Formula & Symmetry & System & Functional & Remark & Result & observed \\
\hline
Pb2ZrTiO6 & Cm & - & r²SCAN & - & maximum polar LO phonon wavenumber 722 cm^-1 & - \\
HfNBr & P4/nmm & - & r²SCAN & - & average volume per atom 20 Å³ per atom & HfNBr (Pmmn): volume = 21.12 Å³/atom (diffraction) \\
MgHg3Se3Te & Pmm2 & - & r²SCAN & - & density of states within about 0.2 eV of the Fermi energy 0.362 states/eV per atom & - \\
TaPt3Se8 & P-3m1 & neutral missing Se atom (site 4 of 4), cell size N_atoms = 36 & rVV10 & doubtful: the cells may differ in a second way, such as a distortion that only some of them made, so their differences needn't come from the stated change & density of states within about 0.4 eV of the Fermi energy 0.307 states/eV per atom & - \\
CaCuW2O8 & P-1 & - & r²SCAN & - & effective hole mass 20° away from the [1−10] direction 0.92 mₑ; m* of holes at 6° from the a-axis 3.5 mₑ & - \\
Ba2FeScO6 & Fm-3m & - & r2SCAN+U & - & mean phonon frequency ⟨ω⟩ for Ba atoms 122 cm^-1; mean phonon frequency ⟨ω⟩ for Fe atoms 321 cm^-1; mean phonon frequency ⟨ω⟩ for Sc atoms 248 cm^-1; mean phonon frequency ⟨ω⟩ for O atoms 372 cm^-1 & - \\
Ni5PdTe8 & F-43m & - & HSE06 & - & computed Eg 0.0 eV & - \\
C7H6ClNS & P21/c & - & r2SCAN+rVV10 & - & formation energy relative to the convex hull 245 meV per atom; crystal binding energy relative to isolated atoms 4.88 eV atom⁻¹; density 1.53 g/cm3 & - \\
Ga2AlBN4 & R3m & - & PBEsol & - & min. optical phonon freq. at Γ (imag. as negative) 102.7 cm^-1; ε∞ (isotropic average) 5.380; directionally averaged long-wavelength refractive index 2.320; extraordinary minus ordinary refractive index -0.011 & - \\
K2PdAs2 & Cmcm & - & HSE06 & - & computed Eg 1.5 eV & - \\
KTl2Zn2F7 & I4/mmm & - & r²SCAN & - & formation energy relative to the convex hull 0.0 meV per atom; crystal binding energy relative to isolated atoms 3.65 eV atom⁻¹; density 6.45 g/cm3; ΔHf (incl. SOC) -2.445 eV atom⁻¹ & - \\
ThFe4P12 & Im-3 & - & r²SCAN & - & elastic constant C11 385 GPa; elastic constant C12 64.6 GPa; elastic constant C44 145 GPa & - \\
Cu2ZrTeSe2 & C2/m & - & r²SCAN & - & NN Cu–Se separation 2.40 Å; NN Cu–Te separation 2.55 Å; NN Zr–Se separation 2.66 Å & - \\
Ca3In2P4 & Pnnm & at 300 K & r²SCAN & - & frequency ω at which the normalized cumulative κL reaches 50% 44 cm^-1; frequency ω at which the normalized cumulative κL reaches 90% 178 cm^-1 & - \\
MgRhCu2 & P4/mmm & - & r²SCAN & - & Vzz at the Cu nucleus 5.06 ×10²¹ V/m²; Cu quadrupolar asymmetry parameter ηQ 0.19; unsigned quadrupole coupling constant (QCC) of Cu 26.9 MHz; highest pure quadrupole resonance frequency of copper 13.5 MHz & - \\
ZrNbCu & P4/nmm & - & r²SCAN & - & imaginary part of the interband dielectric function at 0.5 eV 61; imaginary part of the interband dielectric function at 0.75 eV 35; imaginary part of the interband dielectric function at 1 eV 31; imaginary part of the interband dielectric function at 1.25 eV 27; imaginary part of the interband dielectric function at 1.5 eV 25; imaginary part of the interband dielectric function at 2 eV 25 & - \\